DFT results

At the r2SCAN meta-GGA level, CaSb4V3 (space group Fmmm, #69) shows a maximum local spin magnetic moment μ_spin within a sphere of 1.75 μ_B.

According to r2SCAN+rVV10, CoPd2Rb2S4 (space group Fmmm, #69) has a maximum local spin magnetic moment μ_spin within a sphere of 1.08 μ_B.

According to r2SCAN+U, NaV(HPO4)2 (space group C2/c) has a maximum local spin magnetic moment μ_spin within a sphere of 1.55 μ_B.

According to r2SCAN+U, Ba3MgO9Pu2 (space group P-3m1, #164) has a maximum local spin magnetic moment μ_spin within a sphere of 2.74 μ_B and an energy change from the most favourable altermagnetic order to the most favourable competing order of -0.2 meV per magnetic atom.

At the r2SCAN+U level, F6FeSn (space group C2/m, #12) shows a maximum local spin magnetic moment μ_spin within a sphere of 3.47 μ_B.

According to r2SCAN meta-GGA, BaCuO7P2 (space group P-1, #2) has a maximum local spin magnetic moment μ_spin within a sphere of 0.72 μ_B.

According to r2SCAN+U, goethite (FeO(OH)) (space group Pnma) has a maximum local spin magnetic moment μ_spin within a sphere of 3.92 μ_B and an energy change from the most favourable altermagnetic order to the most favourable competing order of -13 meV per magnetic atom. Experimentally, it has an ordered moment of 3.64 μB (for Fe, at 65 K, by neutron diffraction, on a powder).

At the r2SCAN+U level, BiF5Mn (space group C2/c, #15) shows a maximum local spin magnetic moment μ_spin within a sphere of 4.27 μ_B, a splitting between spin-up and spin-down bands averaged over the top 1 eV of filled states of 0.009 eV, an average spin splitting within 1 eV above the conduction band minimum of 0.043 eV and an energy change from the most favourable altermagnetic order to the most favourable competing order of -0.1 meV per magnetic atom.

According to r2SCAN meta-GGA, Co6Ge2B (space group Amm2) has a maximum local spin magnetic moment μ_spin within a sphere of 1.49 μ_B.

At the r2SCAN meta-GGA level, CaCo2Sn2 (space group C2/m, #12) shows a maximum local spin magnetic moment μ_spin within a sphere of 1.62 μ_B.

According to r2SCAN meta-GGA, VCoRhZn (space group F-43m) has a maximum local spin magnetic moment μ_spin within a sphere of 1.55 μ_B.

At the r2SCAN+rVV10 level, cupric hypophosphite (Cu(H2PO2)2) (space group Pbca, #61) shows a maximum local spin magnetic moment μ_spin within a sphere of 0.72 μ_B, a splitting between spin-up and spin-down bands averaged over the top 1 eV of filled states of 0.003 eV, an average spin splitting within 1 eV above the conduction band minimum of 0.00 eV and an energy change from the most favourable altermagnetic order to the most favourable competing order of 0.1 meV per magnetic atom.

According to r2SCAN meta-GGA, GaMn6Sn5Zr (space group P-6m2, #187) has a maximum local spin magnetic moment μ_spin within a sphere of 3.52 μ_B and an energy change from the most favourable altermagnetic order to the most favourable competing order of -29 meV per magnetic atom.

According to r2SCAN+rVV10, Fr2S5U2 (space group Cmce, #64) has a maximum local spin magnetic moment μ_spin within a sphere of 1.87 μ_B.

According to r2SCAN+U, Ag2CuAlO4 (space group P2/m) has a maximum local spin magnetic moment μ_spin within a sphere of 0.94 μ_B.

At the r2SCAN meta-GGA level, IrO6Sc2 (space group P4_2/mnm, #136) shows a maximum local spin magnetic moment μ_spin within a sphere of 1.10 μ_B and an energy change from the most favourable altermagnetic order to the most favourable competing order of -57 meV per magnetic atom.

According to r2SCAN meta-GGA, HfMgMnSe4 (space group Imma, #74) has a maximum local spin magnetic moment μ_spin within a sphere of 4.39 μ_B and an energy change from the most favourable altermagnetic order to the most favourable competing order of -8.5 meV per magnetic atom.

At the r2SCAN+U level, CoCuO6Te (space group Pc, #7) shows a maximum local spin magnetic moment μ_spin within a sphere of 1.04 μ_B and an energy change from the most favourable altermagnetic order to the most favourable competing order of -53 meV per magnetic atom.

According to r2SCAN meta-GGA, PdSb2O6 (space group P42/mnm) has a maximum local spin magnetic moment μ_spin within a sphere of 1.27 μ_B and an energy change from the most favourable altermagnetic order to the most favourable competing order of -45 meV per magnetic atom.

At the r2SCAN meta-GGA level, Ca2CrAl3 (space group P63/mmc) shows a maximum local spin magnetic moment μ_spin within a sphere of 3.63 μ_B and an energy change from the most favourable altermagnetic order to the most favourable competing order of -66 meV per magnetic atom.

According to r2SCAN+U+rVV10, Ag2Br8MoTl (space group P-1, #2) has a maximum local spin magnetic moment μ_spin within a sphere of 2.30 μ_B.

According to r2SCAN+U, Mg2MnO6Ta (space group P2_1/m, #11) has a maximum local spin magnetic moment μ_spin within a sphere of 3.36 μ_B and an energy change from the most favourable altermagnetic order to the most favourable competing order of -21 meV per magnetic atom.

According to r2SCAN meta-GGA, Co2YZr2 (space group I4/mmm, #139) has a maximum local spin magnetic moment μ_spin within a sphere of 0.56 μ_B.

At the r2SCAN+rVV10 level, AgCl8Na2Sn (space group P-1, #2) shows a maximum local spin magnetic moment μ_spin within a sphere of 0.37 μ_B.

At the r2SCAN meta-GGA level, Al3PtTi12 (space group P4/mmm, #123) shows a maximum local spin magnetic moment μ_spin within a sphere of 0.31 μ_B and an energy change from the most favourable altermagnetic order to the most favourable competing order of -0.5 meV per magnetic atom.

At the r2SCAN+U level, CuO5OsPb (space group C2/c, #15) shows a maximum local spin magnetic moment μ_spin within a sphere of 0.27 μ_B and an energy change from the most favourable altermagnetic order to the most favourable competing order of -12 meV per magnetic atom.

According to r2SCAN meta-GGA, MnNbV (space group Amm2, #38) has a maximum local spin magnetic moment μ_spin within a sphere of 2.49 μ_B and an energy change from the most favourable altermagnetic order to the most favourable competing order of -74 meV per magnetic atom.

At the r2SCAN meta-GGA level, gadolinium monosilicide (GdSi) (space group Pnma, #62) shows a maximum local spin magnetic moment μ_spin within a sphere of 7.18 μ_B and an energy change from the most favourable altermagnetic order to the most favourable competing order of -35 meV per magnetic atom.

At the r2SCAN+U+rVV10 level, Fe(H2PO4)2·2H2O (space group P2_1/c, #14) shows a maximum local spin magnetic moment μ_spin within a sphere of 3.51 μ_B, a splitting between spin-up and spin-down bands averaged over the top 1 eV of filled states of 0.000 eV, an average spin splitting within 1 eV above the conduction band minimum of 0.004 eV and an energy change from the most favourable altermagnetic order to the most favourable competing order of -0.1 meV per magnetic atom.

According to r2SCAN meta-GGA, Fe3Nb2V (space group P6_3/mmc, #194) has a maximum local spin magnetic moment μ_spin within a sphere of 2.41 μ_B and an energy change from the most favourable altermagnetic order to the most favourable competing order of -263 meV per magnetic atom.

At the r2SCAN meta-GGA level, Cr2Na3S6Ti (space group C2/m, #12) shows a maximum local spin magnetic moment μ_spin within a sphere of 2.75 μ_B.

At the r2SCAN meta-GGA level, EuGa2 (space group P6/mmm, #191) shows a maximum local spin magnetic moment μ_spin within a sphere of 6.82 μ_B.